Laboratory data

- GdRuGe (Pnma, Z = 4, X-ray diffraction): volume of the conventional unit cell (measured) 227.2 Å³
- IrO2 (rutile, P42/mnm, Z = 2): volume of the conventional unit cell (measured) 64.07 Å³
- Co2NbSn (cubic Heusler, Fm-3m, 16 atoms per cell): volume of the conventional unit cell (measured) 232.8 Å³
- Fe5Si3 (hexagonal P6_3/mcm, P63/mcm, Z = 2, 298 K, zero-pressure value of quadratic fit, high-pressure X-ray diffraction): volume of the conventional unit cell (measured) 187.4 Å³
- TlH9C3 (P42/n, 104 atoms per cell, 150 K, diffraction): volume of the conventional unit cell (measured) 1113 Å³
- Rb3CoCl5 (Cs3CoCl5 type, I4/mcm, 36 atoms per cell): volume of the conventional unit cell (measured) 1102 Å³
- RuN2 (Pnnm, 6 atoms per cell): volume of the conventional unit cell (measured) 53.89 Å³
- VO2 (C2/m, 24 atoms per cell, diffraction): volume of the conventional unit cell (measured) 274 Å³
- ThIr5 (P6/mmm, 6 atoms per cell, diffraction): volume of the conventional unit cell (measured) 105.1 Å³
- Cr3C2 (Pnma, 20 atoms per cell, diffraction): volume of the conventional unit cell (measured) 180.4 Å³
- Dy2Ru3Ge5 (P4/mnc, Z = 4, single crystal, 298 K, single-crystal XRD): volume of the conventional unit cell (measured) 680.2 Å³
- BaPt2 (C15, Fd-3m, Z = 8): volume of the conventional unit cell (measured) 501.9 Å³
- Ga2O3 (α (corundum), R-3c, hexagonal axes, Z = 6): volume of the conventional unit cell (measured) 288.7 Å³
- ZnH12C5N4Cl2O (P-1, Z = 2, 100 K, diffraction): volume of the conventional unit cell (measured) 557 Å³
- C8H6AgN4 (P-1, Z = 2, 295 K, diffraction): volume of the conventional unit cell (measured) 456.9 Å³
- BaS (rock salt, Fm-3m, Z = 4): volume of the conventional unit cell (measured) 260.9 Å³
- Li2ZnGeS4 (Pna21, Z = 4, 296 K, diffraction): volume of the conventional unit cell (measured) 636.8 Å³
- C5H5O2 (P-1, 48 atoms per cell, 120 K, diffraction): volume of the conventional unit cell (measured) 459.8 Å³
- SrTa2Bi2O9 (Cmc21, 56 atoms per cell, diffraction): volume of the conventional unit cell (measured) 764.6 Å³
- HgN4Cl2O6 (Pnma, 52 atoms per cell, diffraction): volume of the conventional unit cell (measured) 966.1 Å³
- EuNi5As3 (orthorhombic LaCo5P3-type, Cmcm, 36 atoms per cell, 300 K, single crystal XRD): volume of the conventional unit cell (measured) 539.1 Å³
- Dy3Ga2(GaO4)3 (garnet, Ia-3d, Z = 8, 298 K): volume of the conventional unit cell (measured) 1864 Å³
- AgInTe2 (chalcopyrite, I-42d, Z = 4, 298 K): volume of the conventional unit cell (measured) 518.9 Å³
- C2HN2 (P21, 40 atoms per cell, 100 K, diffraction): volume of the conventional unit cell (measured) 446.7 Å³
- Cu4AgAs3O12 (C2/c, 80 atoms per cell, diffraction): volume of the conventional unit cell (measured) 973.9 Å³
- CsCu3O2 (P-3m1, Z = 1, diffraction): volume of the conventional unit cell (measured) 129.9 Å³
- KPrTe2 (R-3m, hexagonal axes, 12 atoms per cell, diffraction): volume of the conventional unit cell (measured) 446.6 Å³
- C (graphite, P63/mmc, 4 atoms per cell): volume of the conventional unit cell (measured) 35.19 Å³
- HfSO (P213, 12 atoms per cell, single crystal, X-ray diffraction): volume of the conventional unit cell (measured) 183.5 Å³
- TiNi3 (DO24, P63/mmc, 16 atoms per cell): volume of the conventional unit cell (measured) 188.4 Å³
- RbHO (Cmc21, Z = 4, 15 K, neutron powder diffraction): volume of the conventional unit cell (measured) 189.6 Å³
- RbCl (NaCl structure, Fm-3m, 8 atoms per cell): volume of the conventional unit cell (measured) 283.6 Å³